1L-Bi2Se3/1L-MoS2; r²SCAN+rVV10 with HSE06 band edges (remark: this method failed a lab check: barrier for holes); band offset VBM(bottom layer) − VBM(top layer): 0.0684 eV
Ba3Pt4In2Ga2 [P-3m1]; DFT (r2SCAN); reflectance at a wavelength of 450 nm: 42 %; reflectance at a wavelength of 550 nm: 62 %; reflectance at a wavelength of 633 nm: 55 %; reflectance at a wavelength of 650 nm: 55 %
TiIr7 [Fm-3m], -2% biaxial strain in the (001) plane; DFT-PBEsol; atomic volume: 13.7 Å³/atom
TlAlGeO4 [P31c]; DFT (r2SCAN); Tl 6s orbital occupancy per atom: 1.9; DOS-weighted average of E − E_VBM over occupied Tl 6s states: -2.35 eV; Tl 6p orbital occupancy per atom: 0.4; DOS-weighted average of E − E_VBM over occupied Tl 6p states: -2.13 eV; Al 3p orbital occupancy per atom: 0.7; DOS-weighted average of E − E_VBM over occupied Al 3p states: -3.65 eV
CsSnI3 [P4/mbm], (110) surface, ending in half a plane of Sn2I2 over I, from the bulk band edges; r²SCAN+rVV10; surface ionization energy: 4.34 eV [experiment: CsSnI3 (Pnma): surface ionisation energy 5.63 eV (powder, He I UPS after Ar sputtering)]
Ca2IrSi [R3m]; r²SCAN+rVV10 (remark: metallic, and in good metals electrons carry most of the heat); electron thermal conductivity at room temperature via the Wiedemann–Franz relation (PBEsol including spin–orbit interaction): 17 W m⁻¹ K⁻¹; K/G: 2.85; longitudinal wave speed c_L: 3.61 km/s; shear-wave speed c_s: 1.76 km/s; average elastic wave velocity v_m: 1.98 km/s; θ_Debye: 195 K; theoretical minimum κ_L: 0.44 W m⁻¹ K⁻¹
ScCu2Si2 [I4/mmm], Cu 2p3/2 core level; hybrid DFT (HSE06); core-level binding energy referenced to the Fermi level: 931.44 eV
YIrGa2 [Cmcm]; DFT (r2SCAN); C_abs/V of a small sphere in water (400–700 nm): 18 μm²/μm³; C_abs/V of a small sphere in water (700–1350 nm): 6.1 μm²/μm³
K2CrH5 [P4/mmm]; r²SCAN shifted to the HSE06 gap; E_onset (direct absorption, α = 1/μm): 4.61 eV; calculated absorption edge offset above E_g: 0.46 eV; E_onset (direct absorption, α = 10/μm): 5.40 eV; α_dir(589 nm): 0.00 per μm; ideal solar cell efficiency for a 0.5 μm thick absorber with direct absorption only: 0.0 %
La2Mn3Si5 [P-1]; DFT (r2SCAN); distance between the nearest manganese and silicon atoms: 2.39 angstrom; distance between the nearest lanthanum and silicon atoms: 3.07 angstrom
Sm5Ru2 [C2/c]; DFT (r2SCAN); free-carrier plasma frequency: 2.04 eV; rms Fermi velocity ⟨v_F²⟩^(1/2): 2.33 ×10⁵ m/s; figure of merit ρ_0λ: 29.8 ×10⁻¹⁶ Ω m²; lowest plasma frequency ω_p: 1.89 eV; plasma frequency along the direction where it is highest: 2.11 eV; ρ × λ (best axis): 28.1 ×10⁻¹⁶ Ω m²
Ca3IrO6 [R-3]; DFT (r2SCAN); total magnetic moment per atom: 0.00 μB/atom
HfZnGe2 [P4/nmm]; DFT (r2SCAN); C11: 220 GPa; C12: 73.0 GPa; C13: 77.9 GPa; C33: 150 GPa; C44: 72.1 GPa; C66: 91.2 GPa
MgNi5Ga2 [I4/mmm]; DFT (r2SCAN); magnitude of the Ga quadrupole coupling constant: 7.57 MHz; highest Ga NQR frequency: 3.78 MHz
NiPdSe [Pnma]; DFT (r2SCAN); average Bader volume of Ni: 10.5 Å3; average Bader volume of Pd: 16.2 Å3; average Bader volume of Se: 17.4 Å3
Na2Li2NiF6 [P-31m]; r²SCAN+U; μ_0M: 0.20 T
ScRhGa3 [Pm-3m]; DFT (r2SCAN); V_zz at the Sc nucleus: 3.37 ×10²¹ V/m²; EFG asymmetry parameter η at the Sc site: 0.00; magnitude of the Sc quadrupole coupling constant: 17.9 MHz; highest Sc NQR frequency: 3.84 MHz; V_zz at the Rh nucleus: 4.77 ×10²¹ V/m²; EFG asymmetry parameter η at the Rh site: 0.00
MgCdTe2 [I-42d]; r²SCAN+rVV10; phonon cut-off frequency ν_max: 273 cm^-1; highest zone-centre LO frequency: 273 cm^-1; mean vibrational frequency: 131 cm^-1; Debye temp. (from avg. phonon frequency): 251 K; largest phonon DOS gap: 82 cm^-1; ZPE: 24.4 meV atom⁻¹
half-Heusler zirconium nickel tin [F-43m]; DFT (r2SCAN); distance between the nearest nickel and tin atoms: 2.65 angstrom; distance between the nearest zirconium and nickel atoms: 2.65 angstrom
cubic CdS(110)/tetragonal AlInAs2(112) [zincblende (110)] heterojunction, coincidence cell 2; r²SCAN+rVV10 with HSE06 band edges (remark: not checked against measurements); band offset VBM(film) − VBM(substrate): -1.27 eV; band offset CBM(film) − CBM(substrate): -0.55 eV
Ca2(C2O4)Cl2·2H2O [C2/m], missing hydrogen atom; r²SCAN with HSE06 band edges; E(+/0) - E_VBM: 1.30 eV; E_CBM - E(+/0): 3.96 eV; E(0/−) - E_VBM: 1.89 eV; E_CBM - E(0/−): 3.36 eV
Ti3NbGe2C2 [P3m1]; DFT (r2SCAN); mean imaginary part of the interband dielectric function from 800 to 2500 nm: 30
ZrVSn [I4/mmm]; DFT (r2SCAN); magnitude of the V quadrupole coupling constant: 0.653 MHz; highest V NQR frequency: 0.140 MHz; V_zz at the Sn nucleus: -0.17 ×10²¹ V/m²; EFG asymmetry parameter η at the Sn site: 0.00
AgInGeSe4 [I-4], at 300 K; r²SCAN+rVV10; lattice thermal conductivity κ_L in the a direction: 1.5 W m⁻¹ K⁻¹; LTC along the b-axis: 1.5 W m⁻¹ K⁻¹; κ_L,c: 1.9 W m⁻¹ K⁻¹
Ba4Ag3Sn [Pmm2]; DFT (r2SCAN); reflectance at a wavelength of 450 nm: 36 %; reflectance at a wavelength of 550 nm: 46 %; reflectance at a wavelength of 633 nm: 52 %; reflectance at a wavelength of 650 nm: 53 %
Mg2InSbN4 [Pmn21]; phonons at Γ and the response to a field (r²SCAN); DC dielectric constant specified in the AMSET settings: 9.5; effective POP energy: 77 meV
Nb2Co3Ge [P63/mmc]; DFT (r2SCAN); reflectance at a wavelength of 450 nm: 53 %; reflectance at a wavelength of 550 nm: 56 %; reflectance at a wavelength of 633 nm: 58 %; reflectance at a wavelength of 650 nm: 58 %
CuCrHfS4 [Imma], at T = 300 K; DFT (r2SCAN); lattice thermal conductivity along the a axis within a single 100 nm grain: 3.8 W m⁻¹ K⁻¹; b-axis lattice thermal conductivity of a single 100 nm grain: 3.7 W m⁻¹ K⁻¹; intragranular κ_lat along the c axis (grain size 100 nm): 2.2 W m⁻¹ K⁻¹
La2CoNi [Amm2]; DFT (r2SCAN) (remark: metallic, and in good metals electrons carry most of the heat); K/G: 2.61; longitudinal wave speed c_L: 3.00 km/s; shear-wave speed c_s: 1.51 km/s; average elastic wave velocity v_m: 1.70 km/s; θ_Debye: 175 K; theoretical minimum κ_L: 0.40 W m⁻¹ K⁻¹
HfZr7N8 [Fm-3m]; isotropic Eliashberg theory in r²SCAN; superconducting transition temperature from isotropic Eliashberg theory: 13.4 K
ScB3O6 [C2], CB electrons; r²SCAN with spin–orbit coupling; (PF/τ)_max (300 K): 8.5 ×10¹⁰ W/(m K² s); (PF/τ)_max (600 K): 15 ×10¹⁰ W/(m K² s); (PF/τ)_max (900 K): 19 ×10¹⁰ W/(m K² s)
Ba4AgMo5O20 [P-1]; r²SCAN+U; atomic volume: 16.2 Å³/atom